Simulation summary

| crystal | symmetry | case | functional | remark | result | measured |
|---|---|---|---|---|---|---|
| CuAgIn2 | Imm2 | - | r2SCAN | - | avg. Bader vol. (Cu) 14.8 Å³; avg. Bader vol. (Ag) 20.9 Å³; avg. Bader vol. (In) 21.5 Å³ | - |
| orthorhombic ordered Cs₀.₅Li₀.₅LaS₂ | Cmcm, orthorhombic | - | r2SCAN+rVV10 | - | energy above hull (E_hull) 0.0 meV/atom; energy of cohesion 5.08 eV atom⁻¹; D_calc 4.07 g cm⁻³ | - |
| orthorhombic CdBeTe₂ | Pna2₁, orthorhombic | - | r2SCAN+rVV10 | - | single-crystal elastic constant C44 20.7 GPa; single-crystal elastic constant C55 19.2 GPa; single-crystal elastic constant C66 24.3 GPa | - |
| monoclinic Cu₂GeS₃ | Cc, monoclinic | - | r2SCAN | signs depend on the cell's orientation | d31 0.3 pC/N; d32 -0.8 pC/N; d33 1.8 pC/N; d35 -1.2 pC/N | - |
| orthorhombic AgAuCu₄ | Amm2, orthorhombic | SL with (m, n) = (1, 1) | BEEF-vdW | - | electronic DOS in a window of about ±0.4 eV centered on the Fermi energy 0.275 states/eV per atom | - |
| orthorhombic InBF₄ | Pnma, orthorhombic | p-type conduction | HSE06 + SOC | The holes are so heavy that they may hop rather than move in bands, which the calculation assumes | highest power factor normalised by the relaxation time at 300 K 19 ×10¹⁰ W/(m K² s); highest power factor normalised by the relaxation time at 600 K 27 ×10¹⁰ W/(m K² s); highest power factor normalised by the relaxation time at 900 K 31 ×10¹⁰ W/(m K² s) | - |
| tetragonal TiCoPdZn | P4mm, tetragonal | - | r2SCAN + SOC | - | E_MAE -0.034 meV per magnetic atom; total spin magnetisation (μ₀M_spin) 0.22 T | - |
| tetragonal NiFeSe₂ | P4̄m2, tetragonal | - | r2SCAN+rVV10 | - | principal component of the electric field gradient at the nickel site -4.04 ×10²¹ V/m²; asymmetry parameter η of the Ni EFG tensor 0.59; magnitude of CQ(Ni) 15.8 MHz; maximum nickel nuclear quadrupole resonance (NQR) frequency 8.35 MHz; principal component of the electric field gradient at the iron site 1.21 ×10²¹ V/m²; asymmetry parameter η of the Fe EFG tensor 0.00 | - |
| tetragonal Tl₂CuCdBr₆ | I4/m, tetragonal | - | HSE06 | - | calculated Eg 1.73 eV | - |
| AgBi2Se4 | C2/m | - | r2SCAN+rVV10 | - | occupied Se 4p band centre relative to EF -2.41 eV | - |
| tetragonal VAu₈(001) surface | I4/mmm, tetragonal | 8.0 Å thick film | PBEsol | not the ground state | electron work function 5.00 eV | - |
| rhombohedral YScPd₄Sn₂ | R3̄m, rhombohedral | - | r2SCAN | - | avg. Bader vol. (Y) 14.4 Å³; avg. Bader vol. (Sc) 10.4 Å³; avg. Bader vol. (Pd) 20.6 Å³; avg. Bader vol. (Sn) 20.5 Å³ | - |
| C3H6N8 | P-1 | +1% biaxial strain in the (001) plane | r2SCAN+D3(BJ) | - | calculated Eg 4.38 eV | - |
| rock-salt AgCl | Fm-3m | - | r2SCAN | - | shear modulus μ 8.4 GPa; E 23.8 GPa; Poisson's ratio (μ) 0.42; D_calc 5.58 g cm⁻³; B 50.5 GPa; universal elastic anisotropy index 1.2 | shear modulus 7.1 GPa, Young's modulus 20 GPa, Poisson's ratio 0.414 (isotropic average of measured elastic constants), density 5.56 g/cm³ (cerargyrite, given as specific gravity), bulk modulus 44 GPa (adiabatic) |
| monoclinic NaAu(SO₄)₂ | P2₁/c, monoclinic | mobile electrons | r2SCAN + SOC | The electrons are so heavy that they may hop rather than move in bands, which the calculation assumes | Seebeck coefficient S at T = 900 K and doping concentration 1e+18 cm⁻³ -820 uV/K; Seebeck coefficient S at T = 900 K and doping concentration 1e+19 cm⁻³ -621 uV/K; Seebeck coefficient S at T = 900 K and doping concentration 1e+20 cm⁻³ -422 uV/K; Seebeck coefficient S at T = 900 K and doping concentration 1e+21 cm⁻³ -217 uV/K | - |
| tetragonal SrTeO₄ | I4₁/a, tetragonal | - | r2SCAN | - | Pugh's ratio B/G 2.03; longitudinal speed of sound 4.86 km s⁻¹; transverse speed of sound 2.65 km s⁻¹; mean sound velocity vm 2.95 km s⁻¹; ΘD 358 K; amorphous limit of the lattice thermal conductivity 0.93 W/(m·K) | - |